First-principles data

Si2O3 (R-3c)
functional: hybrid DFT (HSE06)
calculated bandgap: 5.7 eV

ordered Mg₀.₅Hg₀.₅O (R3̄m, No. 166)
functional: r2SCANh
calculated bandgap: 3.1 eV

Na₂AlBS₄ (C2/c, No. 15)
functional: r2SCAN+rVV10
calculated bandgap: 3.4 eV

Tl₄TeO₃ (P1̄, No. 2)
functional: r2SCAN+rVV10
calculated bandgap: 0.7 eV

WOCl4 (P4)
functional: hybrid DFT (HSE06)
calculated bandgap: 2.8 eV

rock-salt SrTe, -3% [001] uniaxial strain
functional: HSE06@PBE
calculated bandgap: 2.3 eV
expt.: unstrained SrTe (Fm-3m): smallest direct gap = 3.6 eV (optical spectroscopy)

ordered In₀.₇₅Ga₀.₂₅Br (Cmcm, No. 63)
functional: hybrid DFT (HSE06)
calculated bandgap: 1.4 eV

B-Ta₂O₅
functional: hybrid DFT (HSE06)
calculated bandgap: 4.7 eV
expt.: Ta2O5 (phase not stated): band gap = 3.9 eV

alpha-HfNBr
functional: hybrid DFT (HSE06)
calculated bandgap: 3.2 eV

B₄PN₃ (P4̄3m, No. 215)
functional: GFN1-xTB (tight binding)
calculated bandgap: 4.8 eV

zinc-blende AlP (F-43m), start: r²SCAN
functional: GW (G0W0 from r2SCAN)
calculated bandgap: 2.7 eV
expt.: band gap = 2.45 eV (zincblende, 298 K, indirect)

thallium gallium tin selenide (TlGaSn₂Se₆) (P1, No. 1)
functional: an optimally tuned hybrid with spin-orbit coupling
calculated bandgap: 2.8 eV
expt.: TlGaSn2Se6 (trigonal, R3): band gap = 1.86 eV